Calculated properties

CrNaK₂O₄ in I4̄ by r²SCAN+U => largest sphere-integrated spin magnetisation 0.77 μB
VTa₆Ti₂ in C2/m by r2SCAN meta-GGA => largest sphere-integrated spin magnetisation 1.64 μB
MgMnVP₂O₈F₂ in P1̄ by r²SCAN+U => largest sphere-integrated spin magnetisation 4.16 μB
SrFe₃P₃O₁₂ in Imma by r²SCAN+U => largest sphere-integrated spin magnetisation 4.03 μB, energy difference E_non-AM − EAM between the most stable non-altermagnetic and altermagnetic orders -4.4 meV per magnetic atom
IrRh₂Mn in I4̄m2 by r2SCAN meta-GGA => largest sphere-integrated spin magnetisation 3.69 μB
WV₂SnO₈ in Cmmm by r²SCAN+U => largest sphere-integrated spin magnetisation 1.51 μB
Ni₃TeO₆ in R3̄ by r²SCAN+U => largest sphere-integrated spin magnetisation 1.70 μB [experimental value: Ni3TeO6 (R3): ordered moment = 1.93 μB (for Ni, taken as equal on the three Ni sites, at 1.5 K, by neutron diffraction, on a powder)]
C12H6MnN2O4 in C2/c by r²SCAN+rVV10 => largest sphere-integrated spin magnetisation 4.15 μB
CoMg₈ in I4/mmm by r2SCAN meta-GGA => largest sphere-integrated spin magnetisation 1.63 μB
Fe(SO4)2 in C2/m by r²SCAN+U+rVV10 => largest sphere-integrated spin magnetisation 3.57 μB
CrHf₆Te₂ in P6̄2m by r2SCAN meta-GGA => largest sphere-integrated spin magnetisation 2.19 μB
Fe₂Mg₃La₄ in P2/m by r2SCAN meta-GGA => largest sphere-integrated spin magnetisation 2.36 μB